DFT results

bcc Fe (Im-3m, no. 229) | revPBE | atomic volume: 12 A^3/atom; vs experiment: volume 11.78 Å³/atom (diffraction)
RhPtGe (F-43m) | PET-OMat-S (machine-learned potential) | v_L (polycrystal): 4.577 km/s | aggregate shear-wave velocity V_S: 2.286 km/s | Debye temperature from elastic constants: 301.1 K
cubic Sc12Ni6Pd (Im-3, no. 204) | r²SCAN | atomic volume: 19 A^3/atom
monoclinic Li2NbO3 (C2/m, no. 12) | HSE06 with spin–orbit coupling | undoped thermopower at 900 K with ∇T along the direction of best electrical conduction: -168 μV K⁻¹ | intrinsic thermopower along the second most conductive direction at 900 K: 656 μV K⁻¹ | 900 K undoped thermopower along the axis of third-highest σ: -656 μV K⁻¹
monoclinic K2DySbTe4 (P2/m, no. 10) | r2SCAN+rVV10 | n(Te 5s) per atom summed over filled states: 1.8 | band center ε_5s − E_VBM of occupied Te states: -10.25 eV | n(Te 5p) per atom summed over filled states: 4.7 | band center ε_5p − E_VBM of occupied Te states: -1.67 eV
monoclinic Cd2Sn2AsSb3 (C2, no. 5) | r2SCAN+rVV10 | atomic volume: 33 A^3/atom
orthorhombic CrOCl (Pmmn, no. 59) | r2SCAN+U+rVV10 shifted to the HSE06 gap | absorption threshold for vertical transitions at α = 1 μm⁻¹: 3.53 eV | computed absorption onset relative to the band gap: 0.24 eV | absorption threshold for vertical transitions at α = 10 μm⁻¹: 4.31 eV | α at 589 nm (direct transitions only): 0.00 per μm | ideal solar cell efficiency η (thickness L = 0.5 μm, direct absorption): 1.1 %
monoclinic In2O3 (C2/m, no. 12) | MS2 | hole conductivity effective mass (directional harmonic mean): 1.202 m_e
monoclinic Tl2MnBr2Cl2 (C2/m, no. 12) | r2SCAN+U+rVV10 | minimum Mn–Cl interatomic distance: 2.46 Å | minimum Mn–Br interatomic distance: 2.75 Å | minimum Tl–Cl interatomic distance: 3.05 Å
tetragonal CaCu4As3 (P4/mmm, no. 123) | r²SCAN | minimum Cu–As interatomic distance: 2.43 Å | minimum Ca–As interatomic distance: 3.17 Å
RbZnP (P-6m2) | optB88-vdW | formation enthalpy: -0.6 eV/atom
orthorhombic Ti2Sn3 (Cmce, no. 64) | r²SCAN | atomic volume: 21 A^3/atom
KRhNpS3 (Cmcm) | r²SCAN | electron band mass: 1.70 m_e
BaCoAm2S5 (I4/mcm) | r²SCAN | plasma frequency ω_p: 0.58 eV | Fermi-surface rms average of v_F: 0.66 ×10⁵ m/s | ρ_0λ product: 105 ×10⁻¹⁶ Ω m² | smallest principal plasma frequency: 0.53 eV | largest principal plasma frequency: 0.67 eV | ρλ product along the best axis: 78.8 ×10⁻¹⁶ Ω m²
K3USb2Se6 (C2/m) | r2SCAN+rVV10 | energy above the hull (EAH): 42 meV atom⁻¹ | E_coh per atom: 3.62 eV/atom | mass per unit volume: 5.03 g cm⁻³ | formation enthalpy with spin-orbit coupling: -1.058 eV/atom
cubic InP (F-43m, no. 216), Be interstitial migration, zinc-blende, doubly positive | HSE | three-dimensional migration energy: 1.08 eV
CuFeO(PO4) (Pnma), at 300 K | r2SCAN+U | a-axis lattice thermal conductivity: 3.2 W/mK | b-direction phonon thermal conductivity k_ph: 6.4 W/mK | κ_L along c: 5.0 W/mK
orthorhombic Sr2PdCuAl4 (Amm2, no. 38) | r²SCAN | ε_2^inter(0.5 eV): 66 | ε_2^inter(0.75 eV): 48 | ε_2^inter(1 eV): 25 | ε_2^inter(1.25 eV): 17 | ε_2^inter(1.5 eV): 15 | ε_2^inter(2 eV): 10
orthorhombic Fe2Co (Cmmm, no. 65) | r²SCAN | plasma frequency ω_p: 6.39 eV | Fermi-surface rms average of v_F: 7.08 ×10⁵ m/s | ρ_0λ product: 10.2 ×10⁻¹⁶ Ω m² | smallest principal plasma frequency: 6.31 eV | largest principal plasma frequency: 6.45 eV | ρλ product along the best axis: 9.89 ×10⁻¹⁶ Ω m²
MgPbCdZnTe4 (P2/m) | MACE-MPA-0 (machine-learned potential) | atomic volume: 30 A^3/atom
hexagonal CoRu7 (P-6m2, no. 187), at 300 K | r²SCAN | median heat-carrier MFP: 25 nm | median v_g of heat-carrying phonons: 2.3 km/s | median relaxation time τ of the heat carriers: 13 ps
trigonal HfTaSnTe6 (P3m1, no. 156), +3% uniaxial strain along [11-20] | rev-vdW-DF2 | density of electronic states g(E) within roughly 0.2 eV on either side of the Fermi level: 0.582 states/eV per atom | energy relative to the unstrained structure: 4.615 meV atom⁻¹ | σ (uniaxial, tension positive): 1.609 GPa
NbO(AsO4) (P4/n), interstitial As | DD-RSH-CAM | trap level E_t − E_v (+5/+3): 3.61 eV | trap depth E_c − E_t (+5/+3): 2.72 eV | trap level E_t − E_v (+3/+2): 4.59 eV | trap depth E_c − E_t (+3/+2): 1.74 eV | trap level E_t − E_v (+2/+1): 4.59 eV | trap depth E_c − E_t (+2/+1): 1.74 eV
tetragonal LaAu2InGa (P4/nmm, no. 129) | r²SCAN | n(Ga 4p) per atom summed over filled states: 2.3 | normalized first moment of the occupied Ga 4p projected density of states about E_F: -3.08 eV